Q: What does DFT (r2SCAN) give for Rb2CdCr2O8·2H2O in P-1?
A: The slope of Eg versus pressure is -5.3 meV/GPa, the calculated band gap volume deformation potential is 0.16 eV, the calculated dE_g^dir/d ln V is -0.01 eV and the inverse volume compressibility is 30.6 GPa.

Task: estimate the r2SCAN+U result for Cr4OF11 in C2.
Answer: slope of Eg versus pressure -2.4 meV/GPa, calculated band gap volume deformation potential 0.11 eV, log-log slope of magnetic moment versus volume 0.05 and inverse volume compressibility 45.6 GPa

Task: estimate the DFT (r2SCAN) result for Bi3NbO7 in P-1.
Answer: slope of Eg versus pressure -14.1 meV/GPa, calculated band gap volume deformation potential 1.11 eV and inverse volume compressibility 78.8 GPa

Q: What does r2SCAN+rVV10 give for AsSeS in P21?
A: The slope of Eg versus pressure is -191 meV/GPa, the calculated band gap volume deformation potential is 2.39 eV, the calculated dE_g^dir/d ln V is 2.46 eV and the inverse volume compressibility is 12.5 GPa.

Task: estimate the r2SCAN+U result for Li3Ni2OsO6 in C2/m.
Answer: slope of Eg versus pressure -5.1 meV/GPa, calculated band gap volume deformation potential 0.62 eV, calculated dE_g^dir/d ln V 0.67 eV, log-log slope of magnetic moment versus volume 0.16 and inverse volume compressibility 122 GPa

Task: estimate the DFT (r2SCAN) result for As2Te2O9 in Cc.
Answer: slope of Eg versus pressure 99.1 meV/GPa, calculated band gap volume deformation potential -4.85 eV, calculated dE_g^dir/d ln V -3.97 eV and inverse volume compressibility 48.9 GPa

Task: estimate the DFT (r2SCAN) result for BaZnAs2O7 in P21/c.
Answer: slope of Eg versus pressure 22.4 meV/GPa, calculated band gap volume deformation potential -1.30 eV, calculated dE_g^dir/d ln V -1.34 eV and inverse volume compressibility 57.9 GPa

Q: What does r2SCAN+rVV10 give for SrSn2Te3 in P-3m1?
A: The slope of Eg versus pressure is -41.7 meV/GPa, the calculated band gap volume deformation potential is 1.77 eV, the calculated dE_g^dir/d ln V is 1.77 eV and the inverse volume compressibility is 42.5 GPa.

Q: What does DFT (r2SCAN) give for CaTa2O6 in P-31m?
A: The slope of Eg versus pressure is 2.1 meV/GPa, the calculated band gap volume deformation potential is -0.20 eV, the calculated dE_g^dir/d ln V is -0.42 eV and the inverse volume compressibility is 98.3 GPa.

Task: estimate the r2SCAN+U result for MnTa3(PO4)6 in P1.
Answer: slope of Eg versus pressure -2.4 meV/GPa, calculated band gap volume deformation potential 0.15 eV, calculated dE_g^dir/d ln V -0.14 eV, log-log slope of magnetic moment versus volume 0.00 and inverse volume compressibility 63.4 GPa

Q: What does DFT (r2SCAN) give for InNbO4 in Cmcm?
A: The slope of Eg versus pressure is 37.8 meV/GPa, the calculated band gap volume deformation potential is -2.62 eV, the calculated dE_g^dir/d ln V is -4.48 eV and the inverse volume compressibility is 69.3 GPa.
As measured, InNbO4 (wolframite, P2/c) has a bulk modulus of 179 GPa.

Q: What does DFT (r2SCAN) give for langasite-type Ca3Ga3NbSi2O14?
A: The slope of Eg versus pressure is 19.2 meV/GPa, the calculated band gap volume deformation potential is -2.11 eV, the calculated dE_g^dir/d ln V is -1.20 eV and the inverse volume compressibility is 110 GPa.

Q: What does DFT (r2SCAN) give for BaSbO2Cl in Cmcm?
A: The slope of Eg versus pressure is 38.0 meV/GPa, the calculated band gap volume deformation potential is -1.63 eV, the calculated dE_g^dir/d ln V is -1.86 eV and the inverse volume compressibility is 42.8 GPa.

Task: estimate the DFT (r2SCAN) result for Zn2ZrF8 in C2/m.
Answer: slope of Eg versus pressure 22.3 meV/GPa, calculated band gap volume deformation potential -1.48 eV, calculated dE_g^dir/d ln V -0.69 eV and inverse volume compressibility 66.1 GPa

Q: What does r2SCAN+rVV10 give for Ag3Bi3TiSe8 in R-3m?
A: The slope of Eg versus pressure is -50.8 meV/GPa, the calculated band gap volume deformation potential is 2.89 eV, the calculated dE_g^dir/d ln V is 2.91 eV and the inverse volume compressibility is 56.9 GPa.

Task: estimate the r2SCAN+U result for Rb7SmFe6O2(PO4)8 in P-1 (remark: 4f levels left out; 4f moments left out).
Answer: slope of Eg versus pressure 33.1 meV/GPa, calculated band gap volume deformation potential -1.67 eV, calculated dE_g^dir/d ln V -1.67 eV, log-log slope of magnetic moment versus volume 0.00 and inverse volume compressibility 50.5 GPa

Q: What does DFT (r2SCAN) give for LaAgAsF in P4/nmm?
A: The slope of Eg versus pressure is -27.3 meV/GPa, the calculated band gap volume deformation potential is 2.46 eV, the calculated dE_g^dir/d ln V is 2.17 eV and the inverse volume compressibility is 90.4 GPa.

Q: What does DFT (r2SCAN) give for marcasite-type FeSe2?
A: The slope of Eg versus pressure is 3.7 meV/GPa, the calculated band gap volume deformation potential is -0.47 eV, the calculated dE_g^dir/d ln V is -1.67 eV and the inverse volume compressibility is 125 GPa.
When it is measured, the bulk modulus is 114.1 GPa (marcasite-type orthorhombic, single crystal, 300 K, single-crystal X-ray microdiffraction in diamond anvil cell).

Task: estimate the r2SCAN+U result for double perovskite Ca2FeOsO6 in P21/c.
Answer: slope of Eg versus pressure -5.5 meV/GPa, calculated band gap volume deformation potential 0.99 eV, calculated dE_g^dir/d ln V -1.63 eV, log-log slope of magnetic moment versus volume 0.16 and inverse volume compressibility 180 GPa

Q: What does r2SCAN+rVV10 give for CaMn2Bi2 in P-3m1?
A: The slope of Eg versus pressure is -40.1 meV/GPa, the calculated band gap volume deformation potential is 1.75 eV, the calculated dE_g^dir/d ln V is -3.33 eV, the log-log slope of magnetic moment versus volume is 0.20 and the inverse volume compressibility is 43.6 GPa.
Experimentally, it has a bulk modulus of 38.6 GPa (trigonal La2O3-type, single crystal, 296 K, single-crystal XRD compression curve).

Task: estimate the DFT (r2SCAN) result for Sr2InO3F in P4/nmm.
Answer: slope of Eg versus pressure 38.4 meV/GPa, calculated band gap volume deformation potential -3.91 eV, calculated dE_g^dir/d ln V -6.49 eV and inverse volume compressibility 102 GPa

Task: estimate the r2SCAN+U result for FeScF6 in Fm-3m.
Answer: slope of Eg versus pressure 5.3 meV/GPa, calculated band gap volume deformation potential -0.56 eV, calculated dE_g^dir/d ln V -0.57 eV, log-log slope of magnetic moment versus volume 0.01 and inverse volume compressibility 106 GPa

Q: What does r2SCAN+U give for Cs2NaTiF6 in C2/m?
A: The slope of Eg versus pressure is 20.5 meV/GPa, the calculated band gap volume deformation potential is -0.77 eV, the calculated dE_g^dir/d ln V is -0.77 eV, the log-log slope of magnetic moment versus volume is 0.01 and the inverse volume compressibility is 37.7 GPa.

Q: What does r2SCAN+rVV10 give for C6H8FeN8O2S2 in C2/c?
A: The slope of Eg versus pressure is -21.7 meV/GPa, the calculated band gap volume deformation potential is 0.47 eV, the calculated dE_g^dir/d ln V is 0.55 eV, the log-log slope of magnetic moment versus volume is -0.03 and the inverse volume compressibility is 21.8 GPa.

Q: What does r2SCAN+rVV10 give for FeSb2Se4 in C2/m?
A: The slope of Eg versus pressure is -15.1 meV/GPa, the calculated band gap volume deformation potential is 0.41 eV, the calculated dE_g^dir/d ln V is 1.09 eV, the log-log slope of magnetic moment versus volume is 0.11 and the inverse volume compressibility is 26.9 GPa.

Task: estimate the r2SCAN+rVV10 result for LaInS2 in P63/mmc.
Answer: slope of Eg versus pressure -47.2 meV/GPa, calculated band gap volume deformation potential 2.05 eV, calculated dE_g^dir/d ln V 5.87 eV and inverse volume compressibility 43.4 GPa

Task: estimate the DFT (r2SCAN) result for MgS in R3m.
Answer: slope of Eg versus pressure 85.9 meV/GPa, calculated band gap volume deformation potential -5.14 eV, calculated dE_g^dir/d ln V -5.14 eV and inverse volume compressibility 59.8 GPa
In the lab, MgS (Fm-3m) shows a bulk modulus of 78.9 GPa.

Q: What does DFT (r2SCAN) give for orthorhombic Al2W3O12?
A: The slope of Eg versus pressure is 30.5 meV/GPa, the calculated band gap volume deformation potential is -1.61 eV and the inverse volume compressibility is 52.9 GPa.

Task: estimate the r2SCAN+rVV10 result for C10H16O4S2 in P-1.
Answer: slope of Eg versus pressure -85.6 meV/GPa, calculated band gap volume deformation potential 1.30 eV, calculated dE_g^dir/d ln V 0.55 eV and inverse volume compressibility 15.2 GPa

Task: estimate the r2SCAN+rVV10 result for MgZn2Br6·6H2O in Immm.
Answer: slope of Eg versus pressure 20.2 meV/GPa, calculated band gap volume deformation potential -0.37 eV, calculated dE_g^dir/d ln V -0.37 eV and inverse volume compressibility 18.5 GPa

Task: estimate the r2SCAN+rVV10 result for In2S3 in Cmc21.
Answer: slope of Eg versus pressure -13.2 meV/GPa, calculated band gap volume deformation potential 0.46 eV, calculated dE_g^dir/d ln V -0.17 eV and inverse volume compressibility 34.7 GPa
In the lab, In2S3 (I41/amd) shows a bulk modulus of 57 GPa (powder, 300 K, synchrotron X-ray diffraction in a diamond anvil cell). In the lab, In2S3 (spinel, Fd-3m) shows a pressure slope of the gap of 76 meV/GPa (298 K, indirect gap, optical absorption).

Task: estimate the r2SCAN+rVV10 result for Sr3Sb2 in P-3m1.
Answer: slope of Eg versus pressure -113 meV/GPa, calculated band gap volume deformation potential 3.46 eV, calculated dE_g^dir/d ln V -0.40 eV and inverse volume compressibility 30.6 GPa